Calculated properties

We ran HSE on Sc6MoO12 [R-3] and found that its lattice thermal conductivity along the a axis at 300 K from the Boltzmann transport equation with HSE06 is 3.87 W/m-K, its κL along b at 300 K (BTE, HSE06) is 3.87 W/m-K, its κL along c at 300 K (HSE06, phonon BTE) is 5.45 W/m-K, its thermal-conductivity-weighted median phonon mean free path at 300 K from HSE06 BTE calculations is 34.5 nm, its Tr(κL)/3 of the isotope-pure crystal at 300 K from the phonon Boltzmann equation with HSE06 is 4.40 W/m-K and its Γ_4ph/Γ_total of heat-carrying modes (300 K, BTE, HSE06) is 10.3 %.
We ran HSE on CdSnSbP [Cc] and found that its lattice thermal conductivity along the a axis at 300 K from the Boltzmann transport equation with HSE06 is 7.10 W/m-K, its κL along b at 300 K (BTE, HSE06) is 6.58 W/m-K, its κL along c at 300 K (HSE06, phonon BTE) is 7.00 W/m-K, its thermal-conductivity-weighted median phonon mean free path at 300 K from HSE06 BTE calculations is 231.0 nm, its Tr(κL)/3 of the isotope-pure crystal at 300 K from the phonon Boltzmann equation with HSE06 is 7.20 W/m-K and its Γ_4ph/Γ_total of heat-carrying modes (300 K, BTE, HSE06) is 13.0 %.
In the lab, ZnS (F-43m) shows a thermal conductivity of 27 W/(m K) (300 K) and a thermal conductivity of 26.6 W/(m K) (cubic, single crystal, 298 K). When zinc-blende ZnS [F-43m] is calculated with HSE, the lattice thermal conductivity along the a axis at 300 K from the Boltzmann transport equation with HSE06 is 35.47 W/m-K, the κL along b at 300 K (BTE, HSE06) is 35.47 W/m-K, the κL along c at 300 K (HSE06, phonon BTE) is 35.47 W/m-K, the thermal-conductivity-weighted median phonon mean free path at 300 K from HSE06 BTE calculations is 303.3 nm, the Tr(κL)/3 of the isotope-pure crystal at 300 K from the phonon Boltzmann equation with HSE06 is 39.53 W/m-K and the Γ_4ph/Γ_total of heat-carrying modes (300 K, BTE, HSE06) is 17.4 %.